First-principles data

1. LaIrAl (Pnma), neutral vacancy on the Ir sublattice, supercell size: 24 atoms: vdW-DF-cx density of states within about 0.4 eV of the Fermi energy 0.626 states/eV per atom
2. Zr2MoB6 (P6/mmm), Hf substituting for Zr, 1 in 12: LDA density of states within about 0.4 eV of the Fermi energy 0.369 states/eV per atom
3. Mn3Sn2 (Pnma), biaxial ε_∥ = -0.75%, (001) plane: mTASK density of states within about 0.4 eV of the Fermi energy 0.429 states/eV per atom, spin polarization near the Fermi level -48.38 %, largest local spin magnetic moment μ_spin 3.703 μ_B; vs expt.: unstrained Mn3Sn2 (Pnma): ordered moment = 2.3 μB (powder, for Mn, neutron diffraction at low temperature)
4. WRh3 (P63/mmc), Ga replacing W, 25% Ga-doped: TASK density of states within about 0.4 eV of the Fermi energy 0.737 states/eV per atom
5. BaSi6 (Cmcm): HISS+SOC density of states within about 0.4 eV of the Fermi energy 0.225 states/eV per atom
6. Ni2PdPtSi2 (P21/m), 2 + 2 superlattice: mBEEF density of states within about 0.4 eV of the Fermi energy 0.192 states/eV per atom
7. Li2BaMg2Si2 (R-3m), Ga replacing Li, 1 out of 14: r2SCAN+SOC density of states within about 0.4 eV of the Fermi energy 0.117 states/eV per atom
8. Sc4IrAg3 (R-3m): MGGAC density of states within about 0.4 eV of the Fermi energy 0.698 states/eV per atom
9. Mn4RhAu3Sb4 (P-43m): PBEsol density of states within about 0.4 eV of the Fermi energy 0.281 states/eV per atom, largest local spin magnetic moment μ_spin 4.036 μ_B, E_MAE (easy axis > 0) 0.000 meV per atom, magneto-crystalline anisotropy energy (MAE) per volume (positive values favour an easy axis) 0.000 MJ/m³, orbital magnetic moment of the most magnetic element 0.028 μ_B, mixing energy relative to MnRhSb and MnAuSb in the F-43m structure -43.82 meV per atom
10. Nb4W3C3N4 (P3m1): MS2 density of states within about 0.4 eV of the Fermi energy 0.191 states/eV per atom
11. Ni4Cu3Zn (I4/mmm), Al replacing Zn, 1 out of 4: r²SCAN density of states within about 0.4 eV of the Fermi energy 1.079 states/eV per atom
12. CaPd6Cu6 (C2/m), neutral vacancy on the Cu sublattice (site 2 of 2), supercell size: 26 atoms: r2SCAN+SOC density of states within about 0.4 eV of the Fermi energy 0.419 states/eV per atom
13. ZrIrSi (Pnma): r²SCAN density of states within about 0.4 eV of the Fermi energy 0.501 states/eV per atom, shear modulus (VRH average) 120.0 GPa, polycrystalline Young's modulus (Hill) 303.7 GPa, Poisson's ratio (Voigt–Reuss–Hill average) 0.265, v_L (polycrystal) 5.907 km s⁻¹, isotropic aggregate V_S 3.341 km s⁻¹
14. PtCu3 (Pm-3m): r2SCAN+SOC density of states within about 0.4 eV of the Fermi energy 0.476 states/eV per atom
15. Ba6Bi3O2 (I4/mmm): PBEsol density of states within about 0.4 eV of the Fermi energy 0.651 states/eV per atom, shear modulus (VRH average) 13.74 GPa, polycrystalline Young's modulus (Hill) 36.22 GPa, c11 47.23 GPa, c12 30.53 GPa, c13 21.57 GPa
16. YbOs2 (P63/mmc), Ta substituting for Yb, 1 in 12: rMS-RPBEl density of states within about 0.4 eV of the Fermi energy 0.929 states/eV per atom